DFT results

## AgGeSr<sub>2</sub> in P2<sub>1</sub>/m
DFT-r2SCAN results
elastic stiffness constant C<sub>46</sub>: 1.0 GPa

## Ge<sub>2</sub>IrY in Immm
DFT-r2SCAN results
elastic stiffness constant C<sub>44</sub>: 70.8 GPa
elastic stiffness constant C<sub>55</sub>: 38.3 GPa
elastic stiffness constant C<sub>66</sub>: 61.8 GPa

## InRhRuSc in Pmmm
DFT-r2SCAN results
ħω_max: 37 meV

## V5In in Cmmm
DFT-r2SCAN results
elastic stiffness constant C<sub>44</sub>: 83.1 GPa
elastic stiffness constant C<sub>55</sub>: 106 GPa
elastic stiffness constant C<sub>66</sub>: 57.3 GPa

## Cl<sub>8</sub>PtSr<sub>2</sub> in C2/m
DFT-HSE06 results
theoretical VBM–CBM gap: 2.96 eV

## AuF<sub>12</sub>Sb<sub>2</sub>Xe<sub>2</sub> in P-1
r²SCAN+rVV10 results
elastic stiffness constant C<sub>44</sub>: 8.3 GPa
elastic stiffness constant C<sub>55</sub>: 10.7 GPa
elastic stiffness constant C<sub>66</sub>: 14.0 GPa
elastic stiffness constant C<sub>14</sub>: 1.8 GPa
elastic stiffness constant C<sub>15</sub>: 4.1 GPa
elastic stiffness constant C<sub>16</sub>: -1.5 GPa

## CsCl-type HfRh
DFT-r2SCAN results
slope of ω(P) for the highest-energy phonon: 2.2 cm-1/GPa
−d ln ω<sub>max</sub>/d ln V: 2.90
minimum mode Grüneisen parameter for frequencies at or above 50 cm-1: 2.9
bulk modulus B: 188 GPa

## CdCu<sub>2</sub>SSe<sub>3</sub>Si in Cm
DFT-r2SCAN results
phonon cut-off frequency ν<sub>max</sub>: 481 cm-1
highest zone-center longitudinal optical phonon frequency: 481 cm-1
first moment of the normalized phonon density of states: 179 cm-1
first-moment Debye temperature: 343 K
largest frequency gap in the phonon band structure: 95 cm-1
zero-point energy (ZPE): 33.2 meV/atom

## BaLiNpSe<sub>3</sub> in Cmcm
r²SCAN+rVV10 results
shortest Li–Se distance: 2.52 Å
shortest Np–Se distance: 2.91 Å
shortest Ba–Se distance: 3.27 Å

## CuMg<sub>9</sub>O<sub>10</sub>(113) surface in C2/m, terminated by CuMg<sub>9</sub>O<sub>10</sub> over CuMg<sub>9</sub>O<sub>10</sub>, from the bulk band edges
DFT-r2SCAN results
CBM depth below vacuum: 3.32 eV

## BaCu<sub>3</sub>F<sub>9</sub> in Amm2
r²SCAN shifted to the HSE06 gap results
zero-frequency electronic refractive index: 2.54
high-frequency dielectric constant ε<sub>∞</sub>: 6.45
n(589 nm): 1.15
Δn(λ → ∞): 1.113
refractive-index anisotropy at 589 nm: 2.180
direct-transition absorption onset at α = 1 × 10⁴ cm⁻¹: 1.17 eV

## PrHg(110)/Dy<sub>2</sub>O<sub>3</sub>(110)
r²SCAN+rVV10 results
shortest nearest-neighbor distance across the interface: 2.37 Å
interface dipole Δ: 1.84 eV

## MgTa2O6 in Pmn21
DFT-r2SCAN results
static dielectric constant κ: 73.3
lab value: MgTa2O6 (P42/mnm): static permittivity = 28 (powder, microwave dielectric measurement)

## cadmium silicon phosphide in I-42d, at 2 gigapascals
DFT-r2SCAN results
lowest zone-center optical phonon frequency (negative if imaginary): 67.80 cm-1
average κ<sub>L</sub> at 300 K: 13.71 W m-1 K-1
lattice contribution to the thermal conductivity normal to the c axis at 300 K: 14.13 W m-1 K-1
κ<sub>L</sub> along the c axis at 300 K: 12.86 W m-1 K-1
mean κ<sub>lat</sub> of the monoisotopic crystal at T = 300 K: 14.16 W m-1 K-1
lab value: CdSiP2 (I-42d) at ambient pressure: thermal conductivity = 13.6 W/(m K) (295 K); CdSiP2 (chalcopyrite, I-42d) at ambient pressure: thermal conductivity = 13.6 W/(m K) (single crystal)

## K2CuCl4·2H2O in P42/mnm
DFT-HSE06 results
theoretical VBM–CBM gap: 3.36 eV

## AlCo<sub>5</sub>O<sub>8</sub> in R-3m, 300 K
r²SCAN+U results
a-axis lattice thermal conductivity of a single 100 nm grain: 22 W m-1 K-1
lattice thermal conductivity along the b axis within a single 100 nm grain: 22 W m-1 K-1
lattice thermal conductivity along the c axis within a single 100 nm grain: 21 W m-1 K-1

## CrMo<sub>2</sub>W in F-43m
DFT (LDA) results
remark: without LO-TO splitting
ω<sub>max</sub>(Γ): 259 cm-1

## C<sub>13</sub>H<sub>9</sub>FO<sub>3</sub> in P-1
r²SCAN+rVV10 results
F 2p orbital occupancy per atom: 5.3
fluorine 2p band centre (filled states only, valence band top at zero): -5.96 eV

## C<sub>15</sub>H<sub>14</sub>O<sub>6</sub> in P2<sub>1</sub>
r²SCAN with spin–orbit coupling results
spin splitting of the valence band: 2 meV
conduction-band spin splitting: 0.00 meV

## CoO<sub>6</sub>Sr<sub>2</sub>Y in I4/mmm
r²SCAN+U results
principal EFG component V<sub>zz</sub> at the Co site: 14.5 ×10²¹ V/m²
Co quadrupolar asymmetry parameter η<sub>Q</sub>: 0.00
magnitude of the Co quadrupole coupling constant: 148 MHz
highest NQR transition frequency for Co: 31.6 MHz

## HNbPo<sub>2</sub> in R3m
r²SCAN with spin–orbit coupling results
r2SCAN+SOC band gap: 0.60 eV

## NaNd3GeS7 in P63, at 300 K
DFT-r2SCAN results
median mean free path of heat carriers: 43 nm
median phonon group velocity (heat-carrying modes): 2.6 km/s
median τ<sub>ph</sub> (heat carriers): 14 ps

## IrSbSr in Pnma
DFT-r2SCAN results
absorptive part of the interband relative permittivity at 0.5 eV: 51
absorptive part of the interband relative permittivity at 0.75 eV: 43
absorptive part of the interband relative permittivity at 1 eV: 28
absorptive part of the interband relative permittivity at 1.25 eV: 19
absorptive part of the interband relative permittivity at 1.5 eV: 15
absorptive part of the interband relative permittivity at 2 eV: 8.5

## CuS<sub>3</sub>ScSr in Cmcm
r²SCAN with spin–orbit coupling results
spin splitting of the valence band: 0.00 meV
valence-band spin-splitting coefficient α: 0.00 eV Å
conduction-band spin splitting: 0.00 meV
k-linear conduction-band spin-splitting coefficient: 0.00 eV Å

## Cu<sub>2</sub>O<sub>4</sub>Sc(110) surface in I4<sub>1</sub>/a, terminated by O over 2 Cu, from the bulk band edges
DFT-r2SCAN results
CBM depth below vacuum: 5.57 eV

## α-quartz GeO2 in P3121, electrons
PBEsol on HSE06 bands results
transport effective mass along the a axis at 300 K: 0.44 m_e
conductivity effective mass along the c axis at 300 K: 0.40 m_e

## coesite (silica), 600 K
DFT-r2SCAN results
a-axis lattice thermal conductivity of a single 100 nm grain: 3.9 W m-1 K-1
lattice thermal conductivity along the b axis within a single 100 nm grain: 3.1 W m-1 K-1
lattice thermal conductivity along the c axis within a single 100 nm grain: 3.9 W m-1 K-1

## Ba<sub>3</sub>N<sub>2</sub>OZn(001) surface in P4/mmm, terminated by Ba over N, from the bulk band edges
DFT-HSE06 results
remark: The ionisation energy lies outside the usual range, so it may be wrong
CBM depth below vacuum: 0.11 eV

## a-Zr<sub>0.93</sub>Y<sub>0.07</sub>O<sub>1.96</sub>
r²SCAN+rVV10 results
remark: a learned potential made the glass; this method failed its lab check; its conductivities tend to be low
κ<sub>AF</sub> at 600 K: 1.24 W m-1 K-1

## antifluorite sodium oxide
DFT-r2SCAN results
ε<sub>∞</sub> (r2SCAN): 2.85

## vanadium(IV) carbonate in P2<sub>1</sub>/c
r²SCAN+U results
average Bader volume per V atom: 6.9 Å³
average Bader volume per C atom: 3.1 Å³
average Bader volume per O atom: 14.2 Å³

## LuN<sub>2</sub>Nb in P6<sub>3</sub>/mmc
DFT-r2SCAN results
linear pressure coefficient of E<sub>g</sub>: -11.0 meV/GPa
theoretical V(dE_g/dV): 2.88 eV
theoretical slope of the minimum direct gap vs. ln(V/V<sub>0</sub>): 1.25 eV
hydrostatic bulk modulus: 261 GPa